DFT results

Task: estimate the r2SCAN+rVV10 result for Na2HgCdBr6 in R3.
Answer: formation energy relative to the convex hull 45 meV atom⁻¹, E$_{coh}$ 2.47 eV atom⁻¹, ρ 4.88 g/cc and E$_{form}$ (SOC) -1.146 eV atom⁻¹

Task: estimate the r2SCAN result for PdPt$_{3}$Cu$_{2}$ in P-3m1, trigonal.
Answer: reflectivity (450 nm) 63 %, reflectivity (550 nm) 67 %, reflectivity (633 nm) 71 % and reflectivity (650 nm) 72 %

Task: estimate the HSE06 result for LaInTe$_{2}$ in R3m, rhombohedral.
Answer: computed direct gap E$_{g}$,dir 2.015 eV

Task: estimate the r2SCAN+rVV10 with HSE06 band edges result for an In interstitial in InSbS$_{3}$ in Pnma, orthorhombic (in the growth limit that most favours this defect) (remark: further charges may be stable).
Answer: defect formation energy with E$_{F}$ halfway between the VBM and CBM 0.94 eV

Task: estimate the SCAN+rVV10 result for Cd$_{3}$HgZn$_{2}$Te$_{6}$ in P3m1, trigonal.
Answer: E$_{f}$ -0.4 eV atom⁻¹

Task: estimate the r2SCAN result for a (10-14)-oriented surface of Li$_{6}$MgGa$_{2}$ in R-3m, rhombohedral.
Answer: electron work function 3.1 eV

Task: estimate the r2SCAN result for Rb$_{4}$SrCl$_{6}$ in R-3c, rhombohedral.
Answer: electronic band gap at the r2SCAN level without SOC 5.75 eV

Q: What does r2SCAN + spin-orbit coupling give for valence-band holes in Mg$_{3}$Si$_{9}$B$_{36}$C in R3m, rhombohedral (remark: The undoped crystal's own electrons and holes change the coefficient by 10 μV/K or more up to 10¹⁸ per cm³ at 900 K, and the second set's often at heavier doping and lower temperature too. Those values hang on the gap, and on giving electrons and holes the same relaxation time. r2SCAN usually makes a gap too narrow. HSE06 gives these bands a gap of 1.64 eV)?
A: The thermopower S with 1e+18 carriers/cm³ at 300 K is 585 μV/K, the thermopower S with 1e+19 carriers/cm³ at 300 K is 387 μV/K, the thermopower S with 1e+20 carriers/cm³ at 300 K is 196 μV/K and the thermopower S with 1e+21 carriers/cm³ at 300 K is 43 μV/K.

Q: What does r2SCAN+U give for Bi$_{2}$NiRhO$_{6}$ in P2$_{1}$/c, monoclinic?
A: The Rh 4d orbital occupancy per atom is 7.1, the occupied Rh 4d band centre relative to E$_{F}$ is -3.04 eV, the O 2p orbital occupancy per atom is 5.0 and the occupied O 2p band centre relative to E$_{F}$ is -3.79 eV.

Q: What does r2SCAN+rVV10 give for K$_{3}$LiPu$_{2}$S$_{6}$ in C2/m, monoclinic?
A: The formation energy relative to the convex hull is 7 meV atom⁻¹, the E$_{coh}$ is 4.24 eV atom⁻¹, the ρ is 4.41 g/cc and the E$_{form}$ (SOC) is -1.731 eV atom⁻¹.

Q: What does r2SCAN give for a (321)-oriented surface of Tl$_{2}$CdGeTe$_{4}$ in I-42m, tetragonal?
A: The surface energy per unit area is 0.2 J m⁻².

Q: What does r2SCAN give for NbPd$_{12}$In$_{3}$ in P4/mmm, tetragonal?
A: The absorptive part of the interband relative permittivity at 3 eV is 16 and the absorptive part of the interband relative permittivity at 5 eV is 5.9.

Task: estimate the HSE06 result for Sn2Si3Ge3 in Pm.
Answer: computed E$_{g}$ 0.6 eV

Task: estimate the optB86b-vdW result for a (10-10)-oriented surface of Y$_{3}$NiAl$_{3}$Ge$_{2}$ in P-62m, hexagonal (11.9 Å thick layer).
Answer: average DOS within approximately ±0.2 eV of the Fermi level 0.367 states/eV per atom

Q: What does r2SCAN give for 2H-LiNbS$_{2}$?
A: The m$_{n}$* parallel to the (001) plane is 0.72 m_e and the electron effective mass along c is 0.50 m_e.

Q: What does r2SCAN+U give for Cd(VO)$_{2}$(PO$_{4}$)$_{2}$ in P2$_{1}$/c, monoclinic?
A: The O 2p orbital occupancy per atom is 5.0 and the occupied O 2p band centre relative to the VBM is -4.22 eV.

Task: estimate the r2SCAN+rVV10 result for K$_{2}$S$_{3}$ in Cmc2$_{1}$, orthorhombic (at a temperature of 300 K).
Answer: κ$_{lat}$ (a axis) 1.3 W m-1 K-1, b-axis lattice thermal conductivity 1.2 W m-1 K-1 and κ$_{ph}$ ∥ c 1.0 W m-1 K-1

Q: What does r2SCAN give for Cr3Co in Pm-3n (remark: doubtful)?
A: The mean atomic volume is 11 Å³ per atom.

Q: What does r2SCAN+U give for CsFeO$_{4}$ in Pnma, orthorhombic?
A: The Cs 5p orbital occupancy per atom is 5.9, the occupied Cs 5p band centre relative to the VBM is -5.94 eV, the Fe 3d orbital occupancy per atom is 5.7, the occupied Fe 3d band centre relative to the VBM is -5.31 eV, the O 2p orbital occupancy per atom is 4.6 and the occupied O 2p band centre relative to the VBM is -2.67 eV.

Q: What does r2SCAN give for InAlSi$_{2}$S$_{6}$ in P1, triclinic?
A: The computed E$_{g}$ is 3.3 eV.

Task: estimate the HSE06 result for the O vacancy in Lu(SeO$_{3}$)F in P2$_{1}$/m, monoclinic (Wyckoff position 2e at (0.08, 0.25, 0.47)).
Answer: (2+/+) defect level above the top of the valence band 1.38 eV, (2+/+) defect level below the bottom of the conduction band 4.03 eV, (+/0) defect level above the top of the valence band 2.12 eV and (+/0) defect level below the bottom of the conduction band 3.30 eV

Q: What does r2SCAN + spin-orbit coupling give for holes in K2AgTaS4 in Fddd?
A: The maximum power factor divided by relaxation time at 300 K is 9.7 ×10¹⁰ W/(m K² s), the maximum power factor divided by relaxation time at 600 K is 24 ×10¹⁰ W/(m K² s) and the maximum power factor divided by relaxation time at 900 K is 35 ×10¹⁰ W/(m K² s).

Q: What does r2SCAN+D4 give for BaEu2ZnO5 in Pnma?
A: The mean atomic volume is 14 Å³ per atom.
Experimentally, BaEu2ZnO5 (Pnma) has a volume of 14.48 Å³/atom (diffraction).

Q: What does HSE06 give for BaMnRhO6 in P312?
A: The computed E$_{g}$ is 1.0 eV.

Q: What does r2SCAN+rVV10 give for Pr$_{2}$Nd$_{2}$NCl$_{5}$ in C2/m, monoclinic?
A: The E$_{f}$ is -2.2 eV atom⁻¹.

Q: What does HSE06 + spin-orbit coupling give for electron carriers in Ca$_{3}$SnF$_{2}$ in Cmcm, orthorhombic?
A: The thermopower S with 1e+18 carriers/cm³ at 900 K is -699 μV/K, the thermopower S with 1e+19 carriers/cm³ at 900 K is -502 μV/K, the thermopower S with 1e+20 carriers/cm³ at 900 K is -308 μV/K and the thermopower S with 1e+21 carriers/cm³ at 900 K is -140 μV/K.

Q: What does PBEsol give for BeCdSeTe in Pmm2, orthorhombic (remark: doubtful)?
A: The static relative permittivity is 11.

Q: What does r2SCAN+U give for Tm2Cu2O5 in Pna21 (remark: 4f levels left out)?
A: The formation energy relative to the convex hull is 17 meV atom⁻¹, the ρ is 8.03 g/cc and the net moment of the non-4f electrons is 0.00 μB per formula unit.

Q: What does r2SCAN+rVV10 give for the lanthanum antimonide (100)/copper(100) interface?
A: The interface separation energy is 1.76 J m⁻², the minimum atom–atom distance between film and substrate is 2.58 angstrom and the contact potential is -0.802 eV.

Q: What does r2SCAN give for FeBe$_{5}$ in F-43m, cubic?
A: The real part of the dielectric constant at a wavelength of 633 nm is 2.1 and the Im(ε) at 633 nm is 17.

Q: What does r2SCAN+rVV10 give for FePt3 in I4/mmm (+0.75% biaxial strain in the (001) plane)?
A: The mean in-plane normal stress in the tension-positive convention is 2.170 GPa.

Q: What does r2SCAN+rVV10 give for the iridium(110)/yttrium oxyfluoride (01-12) interface, coincidence cell 3?
A: The minimum atom–atom distance between film and substrate is 2.05 angstrom and the interface dipole Δ is 1.26 eV.